First-principles data

Calculations on Ta2SnO6 (P31m) with r2SCAN meta-GGA yield a shear modulus of 31 GPa and a Young's modulus of 79 GPa. Calculations on PdMg3Y3Si2 (P-62m) with r2SCAN meta-GGA yield a permittivity at 633 nm (ε1) of 5.9 and a permittivity at 633 nm (ε2) of 20. Calculations on thortveitite (Sc2Si2O7) (C2/m) with DFT (PBEsol) yield a static dielectric constant of 10.4. With r2SCAN meta-GGA, we obtain for η-Al2NiTi3N a volume of 12.9 Å³/atom. In experiments on Al2NiTi3N (Fd-3m), the volume is 13.12 Å³/atom (diffraction). With r²SCAN+rVV10, we obtain for C10H14N8NiO2 (C2/m) a mean spins with what they induce (Ni) of 2 μB. Calculations on Pr4C2Cl5 (Immm) with r2SCAN meta-GGA yield a phonon energy below which half of the resistivity at 77 K lies of 6.8 meV. Calculations on AlCoCuO4 (P41) with r²SCAN+U yield a quadrupole coupling size (Co) of 9.73 MHz, a highest NQR line (Co) of 1.88 MHz, a field gradient Vzz (Al) of -0.96 ×10²¹ V/m², a field gradient's asymmetry (Al) of 0.48, a quadrupole coupling size (Al) of 3.40 MHz and a highest NQR line (Al) of 0.979 MHz. Calculations on a cerium substitutional on silicon in a-Na–Si–O (22.2 at.% Na, 22.2 at.% Si and 55.6 at.% O) (site average) with r2SCAN meta-GGA (remark: the same calculation in HSE06 failed its lab check; a learned potential made the glass) yield a transition level above valence band (+1/0) of -0.20 eV and a transition level above valence band (0/-1) of 2.70 eV. With r2SCAN meta-GGA, we obtain for Al3GaNiY (Cmcm) a field gradient Vzz (Ga) of -10.6 ×10²¹ V/m², a field gradient's asymmetry (Ga) of 0.07, a quadrupole coupling size (Ga) of 44.0 MHz and a highest NQR line (Ga) of 22.0 MHz. Calculations on AuCo3Ca2 (R-3m) (+1% isotropic strain within the (10-10) plane) with DFT (PBEsol) yield a lowest optical phonon at the zone centre (negative if imaginary) of 109.8 cm⁻¹. With r2SCAN meta-GGA, we obtain for beta-Sn2P2O7 (P-1) a mean on site force constant (Sn) of 165 N/m, a mean on site force constant (P) of 993 N/m and a mean on site force constant (O) of 343 N/m. Calculations on CoLa2Ge (R3m) with r²SCAN+rVV10 yield a calculated band gap of 0.00 eV.